Within r2SCAN, the (10-10) surface of hexagonal La3CuTiS7 [P63, No. 173] is found to have a surface energy of 0.60 J/m².

Within PBE, trigonal ZrSi3C2Ge2 [P3m1, No. 156] is found to have an energy of formation of 0.13 eV per atom.

Within r2SCAN, Na2RuONCl5 [Pmn21] is found to have an energy of formation of -1.22 eV per atom.

rhombohedral ordered K0.5Li0.5TaO3 [R3m, No. 160] was studied in LDA, where its mean electron mass equals 1.34 electron masses.

hexagonal LaAlSi [P-6m2, No. 187] was studied in r2SCAN, where its shear modulus equals 56.6 GPa and its Young's modulus equals 137 GPa.

Within G₀W₀@r2SCAN, monoclinic Zn14As2S17 [Cm, No. 8] is found to have a calculated excess of the least direct gap over the band gap by G0W0, before the exciton of 0.01 eV.

In experiments on Na2CrO4 (Cmcm), the volume is 13.84 Å³/atom (diffraction). Within PBE+U, cubic Na2CrO4 [Fd-3m, No. 227] is found to have a volume of 13.0 Å³ per atom.

rhombohedral Rb2Ge2O5 [R32, No. 155] was studied in r2SCAN+rVV10, where its calculated band gap equals 3.77 eV.

orthorhombic Mn3(BO3)2 [Pnnm, No. 58] was studied in r2SCAN+U, where its energy of formation equals -2.36 eV per atom.

Within PBE+SOC, hexagonal LuAuGe [P63mc, No. 186] (under an applied pressure of 8 GPa) (remark: doubtful) is found to have a density of states within about 0.2 eV of the Fermi level of 0.141 states/eV per atom.

monoclinic Ba2Cd3Al [Cm, No. 8] was studied in r2SCAN+rVV10, where its density equals 5.84 g/cm³, its cohesive energy equals 2.37 eV/atom and its states at Fermi level equals 0.587 per eV per atom.

SiTi3N2 [Amm2] was studied in r2SCAN, where its lowest optical phonon at the zone centre (negative if imaginary) equals 121.5 cm⁻¹.

cubic Ba2CoTcO6 [Fm-3m, No. 225] was studied in r2SCAN+U, where its calculated least direct gap equals 0.32 eV.

stibioclaudetite (SbAsO3) [P21/c] was studied in r2SCAN, of the electrons alone, at long wavelengths, where its birefringence equals 0.135 and its refractive index equals 2.055.

Within PBEsol, TiN (under an applied pressure of 6 GPa) is found to have an electron-phonon coupling constant λ of 0.643 and an electrons' mean free path at 300 K of 4.730 nm.

orthorhombic TiAl2B4 [Immm, No. 71] was studied in PBEsol, where its density equals 3.75 g/cm³ and its states at Fermi level equals 0.26 per eV per atom.

tetragonal Li2PdH2 [I4/mmm, No. 139] was studied in PBE, where its energy of formation equals -0.43 eV per atom.

rhombohedral AgNCO [R3m, No. 160] was studied in PBEsol, where its bulk modulus equals 30 GPa.

cubic ReO3 [Pm-3m, No. 221] was studied in SevenNet-0 (machine-learned potential) (remark: without LO-TO splitting), where its top optical phonon equals 596 cm⁻¹.

SrCa [P4/mmm] was studied in PET-OMAD-S (machine-learned potential), where its volume equals 45.9 Å³ per atom.

K2CdZnP2 [Ibam] was studied in r2SCAN+rVV10, where its density equals 3.73 g/cm³, its energy above competing phases equals 33 meV/atom and its cohesive energy equals 2.49 eV/atom.

Experiment gives the (110) surface of GaP (F-43m) a surface ionisation energy of 6.01 eV ((110) face). Within PBE+D3, the (110) surface of zinc-blende GaP [F-43m] (15.4 Å film) is found to have a surface ionization energy of 5.29 eV.

30-nm-thick Ba-doped Al6Ga14In16N36 was studied in VASP (PBE+U), where its level above the valence edge equals 1.093 eV, its barrier to electron capture equals 0.138 eV and its log10 of the SRH lifetime equals -8.27 s.

Within PBE, Cs3PdAu [Pnma] is found to have a net moment of 0.00 μB per atom.